Computed values

We ran band alignment in G0W0 (on r²SCAN's bands) on a (0001)-oriented surface of 2H-moly disulfide [P6₃/mmc] and found that its surface G₀W₀ ionization energy (IE) of the lowest-energy facet is 5.95 eV and its surface electron affinity from one-shot GW is 4.55 eV. When MoS2 (2H monolayer, P63/mmc) is measured, the surface ionisation energy is 6.02 eV (monolayer, UPS). When MoS2 (P63/mmc) is measured, the surface electron affinity is 4 eV.
We ran band alignment in G0W0 (on r²SCAN's bands) on the (100) surface of BeInAlTe4 [I-4] and found that its surface G₀W₀ ionization energy (IE) of the lowest-energy facet is 6.81 eV and its surface one-shot GW electron affinity at the most stable facet is 4.69 eV.